Calculated properties

Crystal & Space group & System & experimental value & Method & Volume [Å³/atom] \\
\hline
CaZnSnN2 & Pnma & - & - & r²SCAN & 15.0 \\
Ba4Hf3S10 & I4/mmm & - & - & GGA-PBEsol & 25.3 \\
stannite copper cadmium tin sulfide & - & -1% uniaxial strain along [110] & - & GGA-PBEsol & 20.7 \\
Rb3Y3TiSe8 & R-3m, rhombohedral & - & - & r²SCAN+rVV10 & 30.7 \\
Zr2ZnN & Cmcm, orthorhombic & - & - & r²SCAN & 15.6 \\
Au2SbO3 & P-1, triclinic & - & - & r²SCAN+rVV10 & 13.4 \\
MgSe & P21/m & at 1.5 GPa & - & r²SCAN & 23.1 \\
β-silicon triboride & - & - & - & r²SCAN & 10.2 \\
MgW2O6 & Pmn2_1, orthorhombic & - & - & r²SCAN+U & 11.6 \\
PuPt2 & Fd-3m, cubic & - & volume = 18.53 Å³/atom (diffraction) & r²SCAN & 19.1 \\
alpha-sodium amide & Fddd, orthorhombic & - & volume = 11.79 Å³/atom (diffraction) & r²SCAN & 11.2 \\
CsRbTe & P4/nmm, tetragonal & -3% biaxial strain in the (001) plane & - & r²SCAN & 54.1 \\
BaMgCu2P2 & P-3m1, trigonal & +1.5% biaxial strain in the (10-10) plane & - & SevenNet-0 (machine-learned potential) & 19.3 \\
Mn2ZnAs2 & Ibam, orthorhombic & - & Mn2ZnAs2 (P-3m1): volume = 19.13 Å³/atom (diffraction) & r²SCAN & 20.9 \\
La2Ni3P & Fmmm & - & - & r²SCAN & 19.2 \\
AgPt3Cu2Al2 & Fmmm & - & - & GGA-PBEsol & 13.8 \\
Y4ScCu5 & P4/mmm, tetragonal & - & - & r²SCAN & 20.0 \\
Sr5O4Te & Cmmm & - & - & r²SCAN & 22.4 \\
BaAg & P6_3/mmc, hexagonal & - & BaAg (Pnma): volume = 35.86 Å³/atom (diffraction) & r²SCAN+rVV10 & 41.0 \\
ordered In0.5Ga0.5S0.75Se0.25 & R3m, rhombohedral & - & - & SevenNet-0+D3(BJ) (machine-learned potential) & 24.9 \\
ordered Mg0.5Hg0.5S0.25Te0.75 & P3m1, trigonal & - & - & GGA-PBEsol & 31.4 \\
ordered In0.4Al0.6As0.6Sb0.4 & I-4m2, tetragonal & - & - & PET-OMat-S+D3(BJ) (machine-learned potential) & 27.5 \\
Li4Cu & I4/mmm & - & - & GGA-PBEsol & 16.4 \\
Pt2PbGe2 & P6_3/mmc, hexagonal & - & - & BEEF-vdW & 21.1 \\